| formula | space group | system | experimental value | theory | remark | result |
|---|---|---|---|---|---|---|
| InP(110)/Zn interface | - | - | - | r2SCAN meta-GGA | - | interface energy 0.70 J/m² |
| In2AsP(001)/TiSi interface | - | - | - | r2SCAN with HSE06 band edges | this method failed a lab check: a barrier's change between two contacts on one III–V crystal; this method failed a lab check: a barrier's change between two nitrides or other such compounds on Si or Ge | electron barrier 0.0190 eV; hole barrier 0.732 eV |
| Cd4Hg2Se2TeS3 | C2 | P = 6 GPa | - | HSE06 hybrid DFT | - | volume 25.8 Å³/atom |
| K8TiAs4 | Fd-3m | - | - | r2SCAN+rVV10 | - | energy of formation -0.64 eV/atom |
| SmPdAs | P63mc | - | - | r2SCAN + SOC | The undoped crystal's own electrons and holes change the coefficient by 10 μV/K or more up to 10²⁰ per cm³ at 300 K, up to 10²⁰ at 600 K and up to 10²¹ at 900 K, and the second set's often at heavier doping and lower temperature too. Those values, of which some even have their sign reversed, hang on the overlap, and on giving electrons and holes the same relaxation time. r2SCAN can close a real gap. In the DFT code and without spin-orbit coupling, HSE06 gives these bands no gap | undoped carriers of each sign (300 K) 4.3e+20 per cm³; undoped carriers of each sign (600 K) 5.3e+20 per cm³; undoped carriers of each sign (900 K) 6.6e+20 per cm³ |
| KNa2Ba2H5Br2 | I4/mmm | - | - | HSEsol | - | calculated band gap 4.24 eV |
| Ga2SnTe | I-42d | - | - | r2SCAN + SOC | The undoped crystal's own electrons and holes change the coefficient by 10 μV/K or more up to 10¹⁹ per cm³ at 600 K and up to 10¹⁹ at 900 K, and the second set's often at heavier doping and lower temperature too. Those values, of which some even have their sign reversed, hang on the gap, and on giving electrons and holes the same relaxation time. r2SCAN usually makes a gap too narrow. HSE06 gives these bands a gap of 0.56 eV | undoped Seebeck coefficient with scattering by density of states (300 K) -312 μV/K; undoped Seebeck coefficient with scattering by density of states (600 K) -147 μV/K; undoped Seebeck coefficient with scattering by density of states (900 K) -112 μV/K |
| LiIr2AgO6 | R3 | - | - | DFT (PBEsol) | - | density of states within about 0.2 eV of the Fermi level 0.624 states/eV per atom |
| Sr2AuSb | P4/mmm | neutral antisite gold on the strontium sublattice, 32-atom supercell | - | r2SCAN meta-GGA | - | mean outward shift of the defect site's first shell of neighbours -0.084 Å; largest shift of a host atom 0.448 Å |
| YSc6S8 | Fm-3m | - | - | r2SCAN meta-GGA | - | elastic constant (C11) 207 GPa; elastic constant (C12) 31.5 GPa; elastic constant (C44) 49.1 GPa |
| YPd4In2Al | R-3m | - | - | r2SCAN meta-GGA | - | daylight through a 10 nm film 49 %; width of hyperbolic range 0.00 eV; mean interband ε2 from 800 to 2500 nm 27 |
| NiAgCu2(11-20) surface | R3m | 6.6 Å thick film | - | HISS | - | calculated band gap 0.00 eV |
| La3Tl3Se2STe3 | Cm | - | - | r2SCAN meta-GGA | - | hole mass (harmonic mean over directions) 0.343 m_e; highest zone-centre vibration of the computed cell 198.4 cm⁻¹; energy of mixing from LaTlSeTe and LaTlSTe in the R3m structure 0.115 meV/atom |
| NiScF5 | C2/c | - | - | r2SCAN+U | - | energy above hull 44 meV/atom; density 3.69 g/cm³ |
| Ag2CuSnSe4 | I-4 | - | - | r2SCAN+rVV10 | - | nearest neighbours (Cu–Se) 2.37 Å; nearest neighbours (Sn–Se) 2.57 Å; nearest neighbours (Ag–Se) 2.61 Å |
| LaPS(101) surface | Pnma | top layer La, then LaS | - | r2SCAN meta-GGA | - | tensile surface stress averaged over directions 0.8 N/m |
| Mg2Pt3Al | Cmmm | - | - | r2SCAN meta-GGA | - | plasma frequency 6.55 eV; rms Fermi velocity 11.2 ×10⁵ m/s; resistivity times mean free path 13.6 ×10⁻¹⁶ Ω m²; lowest plasma frequency 5.67 eV; highest plasma frequency 7.87 eV; resistivity times mean free path along best axis 9.25 ×10⁻¹⁶ Ω m² |
| La2BiSb | R-3m | - | - | r2SCAN+rVV10 | - | band centre from the Fermi level (filled shells, Bi 6p) -1.57 eV; electrons per atom (filled shells, Sb 5s) 1.5; band centre from the Fermi level (filled shells, Sb 5s) -8.55 eV; electrons per atom (filled shells, Sb 5p) 3.8; band centre from the Fermi level (filled shells, Sb 5p) -1.75 eV |
| Fe3Rh2Ir6 | P-1 | - | - | r2SCAN meta-GGA | - | plasma frequency 2.62 eV; rms Fermi velocity 2.15 ×10⁵ m/s; resistivity times mean free path 17.1 ×10⁻¹⁶ Ω m²; lowest plasma frequency 2.33 eV; highest plasma frequency 2.93 eV; resistivity times mean free path along best axis 14.3 ×10⁻¹⁶ Ω m² |
| cubic HoTl(110) contact to tetragonal Ba2HfS4(001) | - | - | - | r2SCAN+rVV10 with HSE06 band edges | this method failed a lab check: a barrier's change between two metals on one substrate; 4f levels left out | electron barrier -0.992 eV; hole barrier 2.61 eV |
| Ca2P2Se6 | P2_1/c | 600 K | - | r2SCAN meta-GGA | - | lattice thermal conductivity (a) 0.55 W/(m K); lattice thermal conductivity (b) 0.59 W/(m K); lattice thermal conductivity (c) 0.54 W/(m K) |
| GeAs2 | P-42_1m | - | GeAs2 (Pbam): band gap = 1.06 eV | HSE06 hybrid DFT | - | calculated least direct gap 1.76 eV |
| Zr2Si | P63/mmc | - | - | SevenNet-l3i5 (machine-learned potential) | - | energy relative to the I4/mcm structure 148.1 meV/atom |
| MgPtPdAg | Pmmm | neutral antisite silver on the platinum sublattice, supercell size: 32 atoms, reference: pure elements | - | SevenNet-l3i5 (machine-learned potential) | - | defect formation energy 0.64 eV |